DFT results

r2SCAN run on Zr₅GaGe₃ [Cmcm] finished: D_calc = 7.13 g cm⁻³, E_compound − E_competing phases = 57 meV per atom, E_coh = 5.58 eV/atom, density of states at the Fermi level = 0.67 per eV per atom
r2SCAN run on CsCu₄Se₃ [P4/mmm] finished: D_calc = 6.14 g cm⁻³, E_compound − E_competing phases = 20 meV per atom, E_coh = 3.44 eV/atom, density of states at the Fermi level = 0.46 per eV per atom
r2SCAN run on delafossite-type CuTaN₂, no spin finished: D_calc = 9.15 g cm⁻³, E_coh = 6.06 eV/atom
r2SCAN run on Li₆BeSi₂ [P3m1] finished: D_calc = 1.47 g cm⁻³, E_coh = 2.71 eV/atom, density of states at the Fermi level = 0.143 per eV per atom
PBEsol run on NpNiB4 [Pbam] finished: D_calc = 10.13 g cm⁻³, density of states at the Fermi level = 0.71 per eV per atom
r2SCAN run on AuTl₂As [Cmcm] finished: D_calc = 10.15 g cm⁻³, E_compound − E_competing phases = 20 meV per atom, density of states at the Fermi level = 0.18 per eV per atom
PBEsol run on Mg₄Ag₃Au [Im-3m] finished: D_calc = 7.317 g cm⁻³, average distance from each atom to its closest neighbor = 2.834 Å, lattice parameter a = 6.545 Å, mean interatomic distance between silver and its 8 nearest neighbouring atoms = 2.834 Å, mean interatomic distance between gold and its 8 nearest neighbouring atoms = 2.834 Å
PBEsol run on Sc₂Co [I4/mcm] finished: D_calc = 4.616 g cm⁻³, average distance from each atom to its closest neighbor = 2.674 Å, lattice parameter a = 6.214 Å, cell length c = 5.547 Å, ⟨dNN⟩ (Sc site, 15-fold coordination) = 3.136 Å [experiment: a = 6.377, c = 5.618 Å (diffraction)]